Computed values

cubic MnCo₁₅ [Pm3̄m, #221]
functional: PBEsol
total magnetic moment per atom: 1.80 μ_B/atom

ScHf5N4 [C2/m]
functional: r2SCAN
G: 119 GPa
Young's modulus (Y): 298 GPa
negative ratio of transverse to axial strain: 0.25
calculated density: 11.9 g cm⁻³
B: 201 GPa
elastic anisotropy index Aᵁ: 0.24

monoclinic CuPtCl₆ [C2/m, #12]
functional: r2SCAN+rVV10
hole DOS effective mass: 4.0 m₀
VB effective density of states at room temperature: 2e+20 cm⁻³
splitting between the top valence band and the next same-spin band: 0.50 eV

triclinic Na₂Al₂Se₃S [P1, #1]
functional: PBEsol
directionally averaged hole effective mass (harmonic mean): 0.553 m₀
Voigt–Reuss–Hill shear modulus: 12.73 GPa
modulus of elasticity (Hill average): 31.81 GPa
highest Γ-point phonon frequency of the simulation cell: 451.4 cm^-1
energy relative to the composition-weighted average of NaAlSe₂ and NaAlS₂ in their C2/c forms: 3.051 meV atom⁻¹
Poisson's ratio (Voigt–Reuss–Hill average): 0.249

orthorhombic CeYO₃ [Pnma, #62]
functional: r2SCAN
volume per atom: 15.1 Å³/atom

AlTe [C2/m]
functional: HSE06
computed energy gap: 1.53 eV

Bi₂Ir₂O₇(100) [Fd3̄m] on a Cu(100) [Fm3̄m] substrate, fit 2
functional: r2SCAN+rVV10
work of separation W_sep: 1.40 J/m²
closest atomic contact across the interface: 1.94 Å
ΔΦ (Bi₂Ir₂O₇ relative to Cu): -0.0264 eV

tetragonal HfZrPd₄Zn₂ [P4/mmm, #123]
functional: r2SCAN
K0: 160 GPa

tetragonal Ru₂CuO₆ [P4₂/mnm, #136], neutral Cu-on-Ru antisite defect, supercell size: 36 atoms
functional: GAM
density of electronic states g(E) within roughly 0.4 eV on either side of the Fermi level: 0.627 states/eV per atom

Co3GaAl2In [C2/m]
functional: PBEsol
volume per atom: 13.8 Å³/atom

Mg₂V₂O₇(001) [P1̄] on a PbSe(110) [Fm3̄m] substrate
functional: r2SCAN+rVV10 with HSE06 band edges
VBO (Mg₂V₂O₇ relative to PbSe): -3.62 eV

double perovskite Na₂LiAlH₆, electrons in the conduction band
functional: HSE06+SOC
S at carrier concentration 1e+18 cm⁻³ and T = 300 K: -556 μV K⁻¹
S at carrier concentration 1e+19 cm⁻³ and T = 300 K: -360 μV K⁻¹
S at carrier concentration 1e+20 cm⁻³ and T = 300 K: -180 μV K⁻¹
S at carrier concentration 1e+21 cm⁻³ and T = 300 K: -65 μV K⁻¹

monoclinic PbGa₂Br₈ [C2/m, #12]
functional: r2SCAN+rVV10
energy separation ΔE to the next valence band: 0.07 eV

cubic TiTaWCo [F4̄3m, #216]
functional: EAM (force field)
Voigt–Reuss–Hill shear modulus: 50.69 GPa
modulus of elasticity (Hill average): 138.3 GPa
C11: 199.2 GPa
C12: 156.0 GPa
C44: 88.69 GPa
Poisson's ratio (Voigt–Reuss–Hill average): 0.365

MnSnO3 [R-3], on the lattice of MgSnO3
functional: SevenNet-l3i5 (machine-learned potential)
lowest optical-branch frequency at the BZ center (negative for an imaginary mode): 127.8 cm^-1

hexagonal Ti₆RuAs₂ [P6̄2m, #189], 99Ru Mössbauer spectroscopy
functional: r2SCAN
isomer shift (IS) at the Ru site relative to Ru metal: 0.42 mm/s
eQV_zz(Ru): 1.06 mm/s
Ru-site Vzz: 13.6 ×10²¹ V/m²
EFG asymmetry (Ru): 0.00

tetragonal La₅AgAu₄ [P4/mmm, #123]
functional: r2SCAN
interband ε2 at 3 eV: 4.3
interband ε2 at 5 eV: 9.2

trigonal SrCd₂Sb₂ [P3̄m1, #164]
functional: PBEsol
volume per atom: 29.6 Å³/atom
observed: volume = 30.04 Å³/atom (diffraction)

amorphous N39H31Si30 at 2.412 g/cm³
functional: r2SCAN+rVV10
remark: a learned potential made the glass
Born effective charge averaged over H atoms: -0.02 e
Born effective charge averaged over N atoms: -2.22 e
Born effective charge averaged over Si atoms: 2.90 e

tetragonal HfGe₂O₆ [P4₂/mnm, #136], temperature: 300, grain: 20, mass of: Hf, mass: 72.6
functional: Boltzmann equation in PET-MAD, on a structure that the potential relaxed and DFT didn't, with Hf's mass set to 72.6
off-diagonal share of the phonon thermal conductivity at room temperature (BTE, machine-learned force field, mass of one atomic species changed): 4.98 %
four-phonon scattering fraction for heat-carrying phonons at room temperature (BTE, MLIP, one element's mass changed): 3.0 %
phonon mean free path at 50% cumulative lattice thermal conductivity at room temperature (BTE, machine-learning potential, one element's mass changed): 28.5 nm
lattice thermal conductivity along the a axis at room temperature from the Boltzmann transport equation using a machine learning interatomic potential, with the mass of one element altered: 14.28 W/(m K)
κph,b (300 K, BTE with an ML potential, modified mass for one atomic species): 14.28 W/(m K)
phonon thermal conductivity in the c direction at room temperature from the Boltzmann transport equation using a machine-learned interatomic potential, with one element's mass altered: 19.84 W/(m K)

Ca2AsH [P4/nmm]
functional: r2SCAN
effective mass of electrons: 0.60 m₀

trigonal Y₂Ge [P31m, #157], Ge-site As (site 2 of 2), 1/9 substitution
functional: r2SCAN
energy of substitution: -1.00 eV

rhombohedral AgSn₂Sb [R3m, #160]
functional: PET-OMAD-S (machine-learned potential)
lowest optical-branch frequency at the BZ center (negative for an imaginary mode): 75.50 cm^-1

monoclinic Mg₂Ag₃Ga [P2/m, #10]
functional: r2SCAN
Ga-site Vzz: 1.33 ×10²¹ V/m²
EFG asymmetry (Ga): 0.19
size of the Ga NMR quadrupolar coupling CQ: 5.51 MHz
highest NQR transition frequency for Ga: 2.77 MHz